Rb3Na2UF9 (space group P-3m1, trigonal)
functional: r2SCAN+U
volume: 18.1 Å³/atom

NaScV2O6 (space group Pmc21)
functional: r²SCAN
volume: 10.0 Å³/atom

arsenolite (As4O6)
functional: r²SCAN
volume: 17.6 Å³/atom
lab value: volume 16.98 Å³/atom (diffraction)

NaPb31Se32 (space group Pm-3m, cubic)
functional: r2SCAN+rVV10
volume: 28.7 Å³/atom

Ti3MoIr2 (space group Cmmm, orthorhombic)
functional: N12
volume: 14.7 Å³/atom

GaAl3P2Sb2 (space group Amm2, orthorhombic)
functional: r²SCAN
volume: 24.6 Å³/atom

Ca2Cu2SbAs (space group P-6m2, hexagonal)
functional: GGA-PBEsol
volume: 21.0 Å³/atom

Cu6SnO8 (space group Fm-3m, cubic), pressurized to 6 GPa
functional: r2SCAN+D3(BJ)
volume: 12.2 Å³/atom

C13H12N2O4S2 (space group P-1)
functional: r2SCAN+rVV10
volume: 10.6 Å³/atom

Mg2Cd3Se5 (space group I-4m2, tetragonal)
functional: PET-OMat-S+D3(BJ) (machine-learned potential)
volume: 27.5 Å³/atom

ZrPt5Cu2 (space group I4/mmm, tetragonal)
functional: r²SCAN
volume: 14.9 Å³/atom

LiGdTe2 (space group R-3m, rhombohedral)
functional: r2SCAN+rVV10
volume: 28.9 Å³/atom

AgLi2IrH6 (space group P-3m1, trigonal), ε_biax = -1% in the (0001) plane
functional: r²SCAN
volume: 10.4 Å³/atom

Mg2Cu (space group Fm-3m, cubic)
functional: LDA
volume: 19.2 Å³/atom
lab value: Mg2Cu (Fddd): volume 18.22 Å³/atom (diffraction)

Sc5CSe4 (space group I4/m, tetragonal)
functional: r²SCAN
volume: 19.1 Å³/atom

KZnSF (space group P63mc, hexagonal)
functional: r²SCAN
volume: 20.4 Å³/atom